Calculated properties

Task: estimate the r²SCAN result for RhSi (space group P21/c).
Answer: reflectance (450 nm) 47 %, reflectance (550 nm) 48 %, reflectance (633 nm) 50 % and reflectance (650 nm) 50 %

Task: estimate the r²SCAN result for rhombohedral B36 C1 Ca3 Si9 (space group R3m).
Answer: rms displacement along one axis at 298 K (Ca) 0.074 Å, rms displacement along one axis at 298 K (Si) 0.058 Å, rms displacement along one axis at 298 K (B) 0.059 Å and rms displacement along one axis at 298 K (C) 0.054 Å

Task: estimate the r²SCAN result for orthorhombic B6 Re1 Tb2 (space group Pbam).
Answer: interband ε2 (3 eV) 14 and interband ε2 (5 eV) 10

Q: What does r²SCAN give for tetragonal Ba1 Li4 Pd2 (space group I4/mmm)?
A: The density is 4.79 g/cm³, the energy above competing phases is 145 meV/atom, the cohesive energy is 2.55 eV/atom and the states at Fermi level is 0.46 per eV per atom.

Task: estimate the r²SCAN+rVV10 result for triclinic C$_{16}$H$_{20}$CoN$_{14}$S$_2$ (space group P-1).
Answer: elastic constant (C45) 1.6 GPa, elastic constant (C46) -1.2 GPa and elastic constant (C56) -2.0 GPa

Task: estimate the SOGGA11 result for In4GaAs5 (space group Imm2).
Answer: calculated band gap 0.0 eV
Measurements on In0.8Ga0.2As (alloy, zinc blende, F-43m) find a band gap of 0.51 eV (film, 300 K, photoluminescence).

Q: What does r²SCAN give for tetragonal Hf1 Ni5 Si1 (space group P4/mmm)?
A: The mean interband ε2 from 800 to 2500 nm is 28.

Q: What does r²SCAN give for rhombohedral Ir1 La1 O6 Sr2 (space group R-3)?
A: The quadrupole coupling size (La) is 59.7 MHz, the highest NQR line (La) is 12.8 MHz, the field gradient Vzz (O) is 6.95 ×10²¹ V/m², the field gradient's asymmetry (O) is 0.12, the quadrupole coupling size (O) is 4.30 MHz and the highest NQR line (O) is 1.29 MHz.

Q: What does r²SCAN+rVV10 with HSE06 band edges give for orthorhombic ZrSi(001)/rhombohedral GeTe(11-20) (remark: this method failed a lab check: a barrier's change between two metals on one substrate)?
A: The electron barrier is 0.67 eV.

Q: What does r²SCAN give for IrNb3(PO4)6 (space group R3)?
A: The elastic constant (C11) is 126 GPa, the elastic constant (C12) is 22.8 GPa, the elastic constant (C13) is 47.3 GPa, the elastic constant (C33) is 75.5 GPa, the elastic constant (C44) is 56.4 GPa and the elastic constant (C14) is -12.6 GPa.

Task: estimate the r²SCAN with HSE06 band edges result for a chromium-on-nickel substitution in rhombohedral La2 Mg1 Ni1 O6 (space group R-3) (in the growth that favours it most) (remark: Its formation energy is below zero at every Fermi level, so either the crystal takes up this defect in bulk, or a competing phase that would limit it isn't listed).
Answer: formation energy with Fermi level in mid gap -0.25 eV

Task: estimate the r²SCAN result for orthorhombic Au1 Rh5 Y6 (space group Cmmm).
Answer: electrons per atom (filled shells, Y 4d) 2.0, band centre from the Fermi level (filled shells, Y 4d) -2.51 eV, electrons per atom (filled shells, Rh 4d) 8.4, band centre from the Fermi level (filled shells, Rh 4d) -2.43 eV, electrons per atom (filled shells, Au 5d) 9.5 and band centre from the Fermi level (filled shells, Au 5d) -5.44 eV

Task: estimate the PBEsol+D3 result for trigonal Mg6 S2 Se1 Te3 (space group P3m1).
Answer: mean electron effective mass 0.22 electron masses

Task: estimate the r²SCAN+rVV10 shifted to the HSE06 gap result for orthorhombic Ba1 Hg1 S2 (space group Pmc2$_1$).
Answer: refractive index at long wavelengths 2.47, electronic permittivity 6.11, refractive index at 589 nm 2.88, birefringence at long wavelengths 0.083, birefringence at 589 nm 0.188 and onset of direct absorption at 1 per μm 2.05 eV

Q: What does HSE06 + spin-orbit coupling give for hole-type charge carriers in monoclinic Mg3 Nb2 O8 (space group C2/m)?
A: The highest power factor over relaxation time (300 K) is 24 ×10¹⁰ W/(m K² s), the highest power factor over relaxation time (600 K) is 33 ×10¹⁰ W/(m K² s) and the highest power factor over relaxation time (900 K) is 34 ×10¹⁰ W/(m K² s).

Task: estimate the r²SCAN result for tetragonal Ge1 Rh2 Sc1 (space group I4/mmm).
Answer: bulk modulus 185 GPa